Simulation summary

AlB2-type VB2 (space group P6/mmm) by revTPSS => effective isotropic shear modulus μ 262 GPa, Young's modulus of a randomly oriented polycrystal 610 GPa, isotropic Poisson's ratio 0.163, C11 718 GPa, C12 122 GPa, C13 136 GPa; vs measured: Young's modulus 510 GPa
CTGS (Ca3Ga3TaSi2O14) (space group P321) by BEEF-vdW => effective isotropic shear modulus μ 34.8 GPa, Young's modulus of a randomly oriented polycrystal 93.4 GPa, isotropic Poisson's ratio 0.341, C11 144 GPa, C12 65.2 GPa, C13 67.9 GPa; vs measured: C11 156.3 GPa (impedance and pulse-echo), C12 75.2 GPa (impedance and pulse-echo), C13 70.6 GPa (4.2 K, ultrasonic pulse-echo)
GdCOB (Ca4GdO(BO3)3) (space group Cm) by GGA-PBE => effective isotropic shear modulus μ 41.8 GPa, Young's modulus of a randomly oriented polycrystal 110 GPa, isotropic Poisson's ratio 0.311, C11 158 GPa, C12 61.2 GPa, C13 73.0 GPa
Ca3Fe2Si3O12 garnet by r2SCAN+D3 => effective isotropic shear modulus μ 88.8 GPa, Young's modulus of a randomly oriented polycrystal 224 GPa, isotropic Poisson's ratio 0.264, C11 289 GPa, C12 92.8 GPa, C13 92.8 GPa; vs measured: shear modulus 90 GPa (andradite garnet), C11 289 GPa (andradite, garnet, single crystal, 298 K, 96 mol% andradite), C12 92 GPa (andradite, garnet, single crystal, 298 K, 96 mol% andradite)
rock-salt potassium iodide by MS2 => effective isotropic shear modulus μ 6.47 GPa, Young's modulus of a randomly oriented polycrystal 16.5 GPa, isotropic Poisson's ratio 0.275, C11 29.5 GPa, C12 3.6 GPa, C13 3.6 GPa; vs measured: shear modulus 5.8 GPa (polycrystal, 298 K), Young's modulus 14 GPa, Poisson's ratio 0.282 (298 K, adiabatic, Hill average of single-crystal elastic constants, ultrasonic), C11 27.6 GPa (295 K), C12 4.26 GPa (rock salt, single crystal)
hcp Mg (space group P63/mmc) by rev-vdW-DF2 => effective isotropic shear modulus μ 17.2 GPa, Young's modulus of a randomly oriented polycrystal 44.3 GPa, isotropic Poisson's ratio 0.290, C11 59.8 GPa, C12 27.3 GPa, C13 20.6 GPa; vs measured: shear modulus 17.4 GPa (300 K), Young's modulus 45 GPa (soft), Poisson's ratio 0.291, C11 60 GPa (hcp, single crystal), C12 25.7 GPa (single crystal), C13 21.7 GPa (single crystal, 298 K, adiabatic, ultrasonic pulse)